DFT results

r²SCAN run on ZnGe0.5Sn0.5P2 (I-42d), configurationally random alloy finished: enthalpy of formation = -0.27 eV/atom
r²SCAN run on Mg2TiNbN4 (P2/m) finished: mean atoms-in-molecules (AIM) basin volume for Mg = 4.6 Å3, mean atoms-in-molecules (AIM) basin volume for Ti = 7.5 Å3, mean atoms-in-molecules (AIM) basin volume for Nb = 9.9 Å3, mean atoms-in-molecules (AIM) basin volume for N = 13.6 Å3
r²SCAN run on tetragonal Ca2TaPt4Ga3 intermetallic (P-4m2) finished: volume-normalized absorption cross section of a small nanosphere in water (400–700 nm) = 19 μm²/μm³, volume-normalized absorption cross section of a small nanosphere in water (700–1350 nm) = 5.7 μm²/μm³
PET-OMAD-S (machine-learned potential) run on orthorhombic YPtSi2 (yttrium platinum silicide) (Cmcm) finished: bulk modulus B_0 = 127 GPa
PET-MAD-S 1.6 (machine-learned potential) run on monoclinic Ba6STeSe4 (C2/m) finished: enthalpy of formation = -2.37 eV/atom
an optimally tuned hybrid (PBE-based, with a spin-orbit correction) run on orthorhombic Cs2Ag2ZrTe4 (cesium silver zirconium telluride) (C222) finished: computed E_g,dir − E_g,fund (OT hybrid functional) = 0.36 eV
r²SCAN+rVV10 run on monoclinic K2Y2PaSe6 (potassium yttrium protactinium selenide) (C2/m) finished: μ_0M_s = 0.034 T
r²SCAN+rVV10 run on RhPd5 (P4/mmm) finished: modulus of elasticity in shear = 75 GPa, modulus of elasticity = 200 GPa
r²SCAN+U run on tetragonal LiCuScF6 (lithium copper scandium fluoride) (P4_2nm) finished: distance to the convex hull = 22 meV atom⁻¹, crystallographic density D_x = 3.70 g/cc
r²SCAN run on hexagonal Y3Ni2RuAl3 intermetallic (P-62m) finished: enthalpy of formation = -0.56 eV/atom
r²SCAN run on tetragonal RhAg3Zn4 intermetallic (P4/mmm) finished: Fermi-level density of states = 0.25 per eV per atom
r²SCAN+U run on orthorhombic cobaltous carbonate (Pnma) finished: bulk modulus B_0 = 127 GPa [expt.: CoCO3 (calcite structure, R-3c): bulk modulus 125 GPa (powder, 300 K, high-pressure energy-dispersive XRD)]
r²SCAN run on monoclinic Bi6HfO8(PO4)2 (C2) finished: conduction-band density-of-states effective mass = 0.73 m₀, N_C (300 K) = 1.6e+19 cm⁻³, ΔE to next CB = 0.46 eV, valence-band hole effective mass = 3.9 m₀, effective hole mass for density of states calculations = 5.6 m₀, effective density of states for holes at room temperature = 3.4e+20 cm⁻³
r²SCAN run on Pd3Ni (P63/mmc) finished: unit-cell edge length a = 5.453 Å, lattice constant c = 4.383 Å, crystallographic density D_x = 11.12 g/cc, average distance from each atom to its closest neighbor = 2.676 Å, minimum nearest-neighbour distance = 2.675 Å
HSE06 run on zinc-blende GaP (F-43m), O on P's site next to Si on Ga's site finished: metastable double donor level (+2/+1) above E_v = 1.12 eV, metastable double donor level (+2/+1) below E_c = 1.12 eV, metastable donor level (+1/0) above E_v = 0.71 eV, metastable donor level (+1/0) below E_c = 1.53 eV
r²SCAN run on orthorhombic dilithium peroxide (Pnma) finished: r2SCAN band gap without spin-orbit coupling = 2.68 eV [expt.: Li2O2 (P63/mmc): optical gap 3.0 eV (powder, 295 K, UV/Vis diffuse reflectance)]
r²SCAN run on monoclinic Ba8AlSn2 intermetallic (C2/m) finished: mean atomic volume = 46.5 A^3/atom
r²SCAN+rVV10 run on CuZn(110) in contact with B2O3(01−11) (trigonal boria type) finished: interfacial spacing d = 2.56 Å
HSE06 run on m-zirconium(IV) oxide, missing zirconium atom adjacent to a substitutional fluorine impurity at the oxygen site (VZr–FO) (remark: the host may rearrange around F_O–v_Zr(+1); the host may rearrange around F_O–v_Zr(0); F_O–v_Zr can rearrange into a lower defect) finished: donor level (+1/0) above E_v = 1.42 eV, donor level (+1/0) below E_c = 3.79 eV
HSE06 run on K6VP4 (P63mc) finished: computed single-spin-channel band gap = 1.70 eV
r²SCAN with HSE06 band edges run on trigonal SrZn2As2 (strontium zinc arsenide) (P-3m1), zinc self-interstitial (Zn(i)) finished: zero-phonon line for hole capture in charge state 0 = 0.74 eV, relaxation energy E_rel (hole capture, initial charge 0) = 0.14 eV, emission peak energy for radiative hole capture in charge state 0 = 0.60 eV, emission FWHM at room temperature for hole capture in charge state 0 = 0.20 eV
PBEsol run on rhombohedral ZnH12TeO9 (R3) finished: static relative permittivity = 7.3
r²SCAN+rVV10 run on triclinic C22H28MgN2O10 (P-1) finished: mean atoms-in-molecules (AIM) basin volume for N = 14.4 Å3, mean atoms-in-molecules (AIM) basin volume for H = 4.9 Å3, mean atoms-in-molecules (AIM) basin volume for Mg = 4.8 Å3, mean atoms-in-molecules (AIM) basin volume for C = 10.0 Å3, mean atoms-in-molecules (AIM) basin volume for O = 17.1 Å3
r²SCAN run on orthorhombic Sr2Ir2Ge (strontium iridium germanide) (Immm) finished: modulus of elasticity in shear = 37 GPa, modulus of elasticity = 97 GPa